First-principles data

Calculations on Y2VO5 (C2/c, No. 15) with r2SCAN+U yield a calculated E_g (direct) of 1.20 eV.

With GGA-PBEsol, we obtain for Pb3MoO6 (C2/m, No. 12) a formation enthalpy of -1.52 eV atom⁻¹.

Calculations on Hf2Zr2C3 (C2/m, No. 12) with r²SCAN yield a maximum phonon energy of 79 meV.

With r2SCAN+rVV10, we obtain for cubic vacancy-ordered double perovskite rubidium hexaiodostannate(IV) an electron band mass of 0.21 m₀.

Calculations on Hf2PdSb3 (P-4m2) with r²SCAN yield a density of 10.38 g/cm³, an E_compound − E_competing phases of 91 meV per atom, a crystal binding energy relative to isolated atoms of 4.61 eV atom⁻¹ and a density of states at the Fermi level of 0.45 per eV per atom.

Calculations on LaU2O7 (P21/m, No. 11) with r2SCAN+U yield an effective density of states for holes at room temperature of 1.1e+20 cm⁻³, an E(VB) − E(VB−1) in the spin channel of the valence-band maximum of 0.03 eV and an absolute VBM↑–VBM↓ separation of 1.30 eV.

Calculations on HgAs2 (C2/m, No. 12) with r2SCAN+rVV10 yield a DOS at E_F with SOC of 0.11 per eV per atom.

Calculations on K2HfZr2S6 (C2/m) with r²SCAN yield a Hf–S nearest-neighbor distance of 2.56 Å, a Zr–S nearest-neighbor distance of 2.60 Å and a K–S nearest-neighbor distance of 3.13 Å.

With r2SCAN+U+rVV10 shifted to the HSE06 gap, we obtain for CsCrSn2Br8 (P-1, No. 2) a refractive index extrapolated to infinite wavelength of 2.10, an ε_∞ of 4.40, a n at 589 nm of 2.21, a zero-frequency electronic birefringence Δn(0) of 0.088, a birefringence at a wavelength of 589 nm of 0.103 and a direct absorption edge (α = 1 μm⁻¹) of 2.56 eV.

Calculations on Ca2LaPaN4 (P2/m, No. 10) with r²SCAN yield an effective electron mass at 5° to the [101] direction of 0.39 m₀, an effective electron mass in the b direction of 0.52 m₀ and an effective electron mass at 3° to the [10−1] direction of 1.7 m₀.

Calculations on Ba3Rh2Ga9 (Immm, No. 71) with r²SCAN yield a maximum ρλ over the transport axes of 57.7 ×10⁻¹⁶ Ω m².

Calculations on C9H8N2 (Pc, No. 7) with r2SCAN+rVV10 yield an E above hull of 171 meV per atom, a crystal binding energy relative to isolated atoms of 5.16 eV atom⁻¹ and a density of 1.26 g/cm³.

With r²SCAN, we obtain for cobalt metagermanate (C2/c, No. 15) a density of 5.43 g/cm³, an E_compound − E_competing phases of 30 meV per atom and a crystal binding energy relative to isolated atoms of 4.96 eV atom⁻¹.

Calculations on La2NiInO6 (P-1, No. 2) with r2SCAN+U yield a formation enthalpy of -2.65 eV atom⁻¹.

With r²SCAN, we obtain for NaVOF4·H2O (Pna21, No. 33) an E above hull of 0.0 meV per atom, a crystal binding energy relative to isolated atoms of 4.38 eV atom⁻¹ and a density of 2.67 g/cm³.

Calculations on Cu2ZnSiTeSe3 (Cm, No. 8) with r2SCAN+rVV10 yield a calculated Kane energy at the minimum direct band gap of 1.28 eV.

With r²SCAN, we obtain for ScWB3 (Cmcm, No. 63) a maximum ρλ over the transport axes of 30.7 ×10⁻¹⁶ Ω m².

Calculations on 2H-tungsten(IV) sulfide ((0001) in-plane biaxial strain of +1.5%) with DFT-LDA yield a volume per atom of 17.6 Å^3/atom. Experimentally, unstrained WS2 (P63/mmc) has a volume of 17.68 Å³/atom (diffraction).

With r2SCAN+rVV10, we obtain for K2ZnSiSe4 (Fddd, No. 70) an avg. Bader charge (K) of 0.84 e, an avg. Bader charge (Zn) of 0.81 e, an avg. Bader charge (Si) of 2.23 e and an avg. Bader charge (Se) of -1.18 e.

Calculations on Co2Cu4Al (R3m, No. 160) with GGA-PBEsol yield a volume per atom of 11.5 Å^3/atom.

Calculations on V4NiAuC2 (P-6m2) with r²SCAN yield a bare plasma frequency ω_pl of 3.42 eV, an rms band velocity at the Fermi level of 2.87 ×10⁵ m/s, an interconnect figure of merit ρλ of 13.4 ×10⁻¹⁶ Ω m², a smallest principal plasma frequency of 3.27 eV, a highest plasma frequency ω_p in any direction of 3.49 eV and a best-axis ρλ of 11.9 ×10⁻¹⁶ Ω m².

With r²SCAN, we obtain for Mo3FeNi2N (Fd-3m, No. 227) a volume per atom of 12.0 Å^3/atom.

Calculations on HfCuGa2 (P4/mmm, No. 123) with r²SCAN yield an electric field gradient (EFG) V_zz at hafnium nuclei of 4.53 ×10²¹ V/m², a η_Q(Hf) of 0.00, a Hf quadrupolar coupling magnitude of 369 MHz, a highest nuclear quadrupole resonance frequency of hafnium of 79.2 MHz, an electric field gradient (EFG) V_zz at copper nuclei of 2.46 ×10²¹ V/m² and a η_Q(Cu) of 0.00.

With r2SCAN+rVV10, we obtain for C3H9ClOPdS (P21/c, No. 14) a m_h* along b of 5.9 m₀, an effective mass of holes at 2° to the a-axis of 7.8 m₀ and a m* of holes at 2° from the normal to (001) of 19 m₀.

With HSE, we obtain for a Ga self-interstitial in defect chalcopyrite zinc gallium telluride (I-4, No. 82) a (+1/+3) charge transition level above the VBM of 0.75 eV, a (+1/+3) charge transition level below the CBM of 1.05 eV, a (−1/+1) charge transition level above the VBM of 1.65 eV and a (−1/+1) charge transition level below the CBM of 0.15 eV.

With r²SCAN, we obtain for EuC2O2N2 (R3c, No. 161) a spontaneous polarisation of 3.3 μC cm⁻², a ferroelectric switching barrier (upper bound) of 24.6 meV per atom, a polar double-well depth (upper bound) of 16.6 meV per atom, an intrinsic coercive field E_c (upper bound) of 314 MV/cm and an E_nonpolar − E_polar of 16.6 meV per atom.

With r²SCAN, we obtain for the lanthanum oxytelluride (101) surface (I4/mmm, No. 139) (terminated by a half layer of Te, with O beneath, from the bulk band edges) a surface EA of 2.68 eV.

Calculations on InGa3Sb4 (Pmn21, No. 31) with HSE yield a net spin moment of 0.00 μB/atom.

With r²SCAN, we obtain for Dy2O3 (P-3m1) an isotropic average of the electronic dielectric tensor of 4.20, an average static dielectric constant of 18.7, an average polar optical phonon (POP) energy of 66 meV and a mean phonon frequency of 38 meV. In the lab, Dy2O3 (Ia-3) shows a static permittivity of 12.1 (polycrystal, 298 K). In the lab, Dy2O3 (phase not stated) shows an electronic permittivity of 3.42 (optical-region permittivity, evaporated thin film, amorphous or polycrystalline).

Calculations on holes in Ag2CdSiS4 (I-42m, No. 121) with r2SCAN+SOC yield a Seebeck coefficient at 900 K and a carrier concentration of 1e+18 cm⁻³ of 735 μV/K, a Seebeck coefficient at 900 K and a carrier concentration of 1e+19 cm⁻³ of 538 μV/K, a Seebeck coefficient at 900 K and a carrier concentration of 1e+20 cm⁻³ of 342 μV/K and a Seebeck coefficient at 900 K and a carrier concentration of 1e+21 cm⁻³ of 162 μV/K.

With r²SCAN, we obtain for Y4AsSe3 (Pm-3m, No. 221) a calculated energy band gap of 0.00 eV.

With r2SCAN+rVV10, we obtain for C14H34CuN4O18S2 (P-1, No. 2) a mean atoms-in-molecules (AIM) basin volume for N of 13.7 Å3, a mean atoms-in-molecules (AIM) basin volume for H of 3.1 Å3, a mean atoms-in-molecules (AIM) basin volume for Cu of 9.2 Å3, a mean atoms-in-molecules (AIM) basin volume for C of 9.9 Å3, a mean atoms-in-molecules (AIM) basin volume for O of 17.4 Å3 and a mean atoms-in-molecules (AIM) basin volume for S of 3.6 Å3.